First-principles data

LaAlBr₆ [No. 2]
functional: an estimate of Ce³⁺'s light (PBEsol ΔSCF and a learned potential's force constants)
estimated ΔE_Stokes(Ce³⁺): 0.20 eV
estimated spectral width of each of the two luminescence bands of trivalent cerium at 300 K: 170 meV

strontium hexafluorosilicate [No. 148]
functional: an estimate of Ce³⁺'s light (r2SCAN+U ΔSCF and a learned potential's force constants)
estimated ΔE_Stokes(Ce³⁺): 0.20 eV
estimated spectral width of each of the two luminescence bands of trivalent cerium at 300 K: 177 meV

CaMgW₂O₈ [No. 14]
functional: an estimate of Ce³⁺'s light (r2SCAN+U ΔSCF and a learned potential's force constants)
estimated ΔE_Stokes(Ce³⁺): 0.61 eV
estimated spectral width of each of the two luminescence bands of trivalent cerium at 300 K: 319 meV

BaThO3 [Pnma], site: Th
functional: an estimate of Ce³⁺'s light (r2SCAN+U ΔSCF and a learned potential's force constants)
estimated ΔE_Stokes(Ce³⁺): 0.28 eV
estimated spectral width of each of the two luminescence bands of trivalent cerium at 300 K: 224 meV